Ag2HgGeTeS3 (Cm), holes by r2SCAN + SOC (remark: The undoped crystal's own electrons and holes change the coefficient by 10 μV/K or more up to 10¹⁸ per cm³ at 300 K, up to 10¹⁹ at 600 K and up to 10²⁰ at 900 K, and the second set's often at heavier doping and lower temperature too. Those values, of which some even have their sign reversed, hang on the gap, and on giving electrons and holes the same relaxation time. r2SCAN usually makes a gap too narrow. HSE06 gives these bands a gap of 0.80 eV) -> Seebeck coefficient α for a doping density of 1e+18/cm³ at room temperature 562 μV/K, Seebeck coefficient α for a doping density of 1e+19/cm³ at room temperature 383 μV/K, Seebeck coefficient α for a doping density of 1e+20/cm³ at room temperature 199 μV/K, Seebeck coefficient α for a doping density of 1e+21/cm³ at room temperature 55 μV/K
La2Mg15Al2 (R-3m) by r2SCAN meta-GGA -> L* (CIELAB colour) 89, a* value 1, CIE 1976 b* coordinate 2, C*ab 2
Ni1 O4 Ta1 (I4_1md) by r2SCAN meta-GGA -> enthalpy of formation -2.2 eV/atom
BeSe (P63/mmc) by r2SCAN shifted to the HSE06 gap -> static refractive index n(0) 3.15, ion-clamped dielectric constant 9.94, real refractive index (589 nm) 3.41, zero-frequency electronic birefringence Δn(0) 0.126, birefringence (λ = 589 nm) 0.169, threshold energy for direct absorption of 1 per micrometer 3.68 eV; vs lab value: BeSe (F-43m): electronic permittivity = 6.1
O6 Th1 Ti2 (C2/c), for T = 600 K by r2SCAN meta-GGA -> force from third-order IFCs as % of that from second-order IFCs at classical thermal displacements 19, 4ph percentage of the scattering rate of heat-carrying modes 13, coherence contribution to lattice thermal conductivity in percent 35
Ag1 Cu1 Ga2 Se2 Te2 (C2), negative charge carriers (e⁻) by HSE06 + SOC -> Seebeck coefficient α for a doping density of 1e+18/cm³ at room temperature -219 μV/K, Seebeck coefficient α for a doping density of 1e+19/cm³ at room temperature -75 μV/K, Seebeck coefficient α for a doping density of 1e+20/cm³ at room temperature -36 μV/K
Nb2V3Cr (Cmmm) by PET-OMat-S (machine-learned potential) -> K0 173 GPa
rutile SnO2 (P4_2/mnm) by PBEsol, with HSE06's band energies -> μ(m*_DOS/m0)^(3/2) for electrons 43 cm² V⁻¹ s⁻¹, μe ∥ c in a uniaxial crystal 490 cm² V⁻¹ s⁻¹
Ag5 Ba2 La1 S6 (C2/m), Zr dopant on a La site (Zr_La) by r2SCAN with HSE06 band edges (remark: further charges may be stable) -> E_ZPL (hole capture, initial charge 0) 1.62 eV, dFC (hole capture, initial charge state 0) 0.39 eV, average phonon energy for hole capture in charge state 0 28 meV, lower bound on the electron–phonon coupling strength (Huang–Rhys S) for hole capture at defect charge 0 14.2, classical hole capture barrier (q = 0) 0.96 eV, PL band maximum ħω_max for radiative capture of a VBM hole in charge state 0 1.23 eV
cubic GaAs, Zn-Se pair (Zn_Ga–Se_As) by r2SCAN meta-GGA -> complex binding energy for Se_As^{•} + Zn_Ga′ ⇌ (Se_As–Zn_Ga)^{×} (energy cost of separating the pair) 0.51 eV
Ba1 O6 Rh1 Ru1 (P312) by r2SCAN meta-GGA -> electric field gradient Vzz at Ru 0.86 ×10²¹ V/m², EFG asymmetry (Ru) 0.00, magnitude of the Ru quadrupole coupling constant 9.60 MHz, Ru NQR frequency ν_NQR (highest line) 2.88 MHz, electric field gradient Vzz at O -5.39 ×10²¹ V/m², EFG asymmetry (O) 0.70
Ca2 I6 Pb1 (P-31m), neutral O in an interstitial position (O_i), 27 atoms per supercell by r2SCAN+D3(BJ) -> maximum host-atom displacement 0.874 Å
AuScSnSeS2 (Cmcm) by r2SCAN meta-GGA -> energy above hull (E_hull) 82 meV atom⁻¹, cohesion energy 4.22 eV/atom, theoretical density 5.98 g/cm3, formation enthalpy with spin-orbit coupling -1.017 eV/atom
Cu1 Ga1 Se4 Sn1 (I-4) by r2SCAN+rVV10 and r2SCAN -> electron polaron coupling constant α 0.199, electron polaron binding energy 5.2 meV, polaron mass for electrons 0.13 m_0, hole Fröhlich coupling constant 0.512, stabilisation energy of the hole polaron 13 meV, polaron effective mass mp* (holes) 1.0 m_0
Ga5P2As2Sb (R3m), at 1.5 GPa by r2SCAN meta-GGA -> lowest q = 0 optical phonon frequency ν_opt (minus sign if imaginary) 40.52 cm-1
Cu1 Rh2 Si1 (Immm) by HSE06 hybrid DFT -> average volume per atom 12 A^3/atom